DFT results

compound  space group  system  theory  remark  result  experiment
AgSb(PO4)2  P-3  -  r2SCAN  -  elastic constant (C11) 126 GPa; elastic constant (C12) 14.3 GPa; elastic constant (C13) 23.0 GPa; elastic constant (C33) 37.8 GPa; elastic constant (C44) 20.2 GPa; elastic constant (C14) 17.7 GPa  -
zirconium-oxygen glass (33.3 at.% Zr and 66.7 at.% O)  -  Os-on-Zr substitution (Os_Zr), site average  HSE06  this method failed its lab check; a learned potential made the glass  transition level above valence band (+2/+1) 1.55 eV; transition level below conduction band (+2/+1) 3.66 eV; transition level above valence band (+1/0) 2.58 eV; transition level below conduction band (+1/0) 2.63 eV; transition level above valence band (0/-1) 3.25 eV; transition level below conduction band (0/-1) 1.96 eV  -
Mn-Ti-Sn compound Mn2TiSn  P4/mmm  -  r2SCAN  -  magnetisation 0.89 T; spin polarisation at Fermi level -33 %  -
BaAl(BO3)F2  P-62c  Si on B's site  r2SCAN with HSE06 band edges  further charges may be stable  zero phonon line (hole capture at charge -1) 5.81 eV; relaxation energy (hole capture at charge -1) 1.65 eV; mean phonon energy (hole capture at charge -1) 71 meV; lower bound on the Huang Rhys factor (hole capture at charge -1) 23.3; classical barrier to nonradiative capture (hole capture at charge -1) 2.63 eV; emission peak if radiative (hole capture at charge -1) 4.16 eV  -
Cs3K3MnBr8  R-3m  -  r2SCAN+U+rVV10  -  site moments (Mn) 4.61 μB  -
AsDyTe  Pnma  -  HSE06  4f levels left out  calculated band gap 0.53 eV  -
Ta2O3Cl3  Amm2  -  HSE06  -  calculated least direct gap 1.96 eV; density 3.86 g/cm³  -
yttrium ruthenium phosphide (YRu3P4)  Pnnm  -  r2SCAN+rVV10  -  net moment 0.00 μB per atom  -
Ti-Ru-Rh compound Ti2RuRh  Fm-3m  (110) face, 8.6 Å thick film  vdW-DF3-opt1  doubtful: it includes the strain energy of another functional's geometry  surface energy 2.30 J/m²  -
(010)-oriented CFSr surface  C2/m  4.1 Å thick film  r2SCAN  -  surface energy 0.63 J/m²  -
strontium gallium telluride (SrGa2Te4)  Cccm  -  r2SCAN+rVV10  -  volume 32.8 Å³ per atom  volume 32.54 Å³/atom (diffraction)
As6In7P  R3m  -1% [11-20] uniaxial strain  PBEsol  -  lowest optical phonon at the zone centre (negative if imaginary) 24.39 cm⁻¹  -
Cu2ZnSnSe4  I-42m  -  GAM  -  lowest optical phonon at the zone centre (negative if imaginary) 52.44 cm⁻¹  -
barium zinc titanium selenide (BaZnTiSe4)  P4/nbm  at T = 600 K  r2SCAN+rVV10  -  median free path (heat carriers) 9.2 nm; median speed (heat carriers) 1.7 km/s; median lifetime (heat carriers) 5.5 ps  -
BaCuLaSe2Te  Pnma  -  r2SCAN + SOC  -  valence spin splitting 0.00 meV; valence spin splitting coefficient α 0.00 eV Å; conduction spin splitting 0.00 meV; conduction spin splitting coefficient α 0.00 eV Å  -
Mn3O16Sb2Ti3  P1  -  r2SCAN+U  -  bulk over shear modulus 2.12; longitudinal sound speed 6.67 km/s; transverse sound speed 3.59 km/s; mean sound speed 4.01 km/s; Debye temperature 525 K; minimum lattice thermal conductivity 1.5 W/(m K)  -
V-Mo-Ru compound V14MoRu  P4/mmm  -  r2SCAN  -  energy of formation -0.11 eV per atom  -
Pt2CuIn  I4/mmm  -  PBEsol  -  density of states within about 0.4 eV of the Fermi level 0.285 states/eV per atom  -
potassium strontium tantalum oxide (KSr2Ta3O10)  P4/mmm  -  HSE06  -  calculated band gap 3.56 eV  -
B2Cl8CsTl  R-3  -  r2SCAN+rVV10  -  energy above hull 8 meV/atom; cohesive energy 3.61 eV/atom; density 3.26 g/cm³; formation energy with spin-orbit coupling -1.412 eV/atom  -
Fm-3m BaTe(100) on P-3m1 La2O3(0001)  -  -  r2SCAN+rVV10  -  work of separation 0.650 J/m²; shortest distance across 2.58 Å; interface dipole 0.113 eV  -
CuMgInTe3  Cm  Mg on Cu's site, in the growth that favours it most  r2SCAN+rVV10 with HSE06 band edges  -  formation energy with Fermi level at valence band top (charge +1) -0.42 eV; formation energy with Fermi level at valence band top (charge 0) 0.98 eV; formation energy with Fermi level at valence band top (charge -1) 2.61 eV  -
barium calcium iodide (BaCaI4)  P2/m  -  r2SCAN+rVV10 shifted to the HSE06 gap  -  onset of direct absorption at 1 per μm 4.82 eV; calculated onset above band gap 0.61 eV; onset of direct absorption at 10 per μm 5.10 eV; direct absorption at 589 nm 0.00 per μm; efficiency of an ideal solar cell 0.5 μm thick by direct absorption 0.0 %  -
hafnium telluride (Hf2Te3)  C2/m  -  r2SCAN+rVV10  -  electrons per atom (filled shells, Hf 5d) 3.1; band centre from the Fermi level (filled shells, Hf 5d) -3.10 eV; electrons per atom (filled shells, Te 5s) 1.7; band centre from the Fermi level (filled shells, Te 5s) -12.20 eV; electrons per atom (filled shells, Te 5p) 4.4; band centre from the Fermi level (filled shells, Te 5p) -3.89 eV  -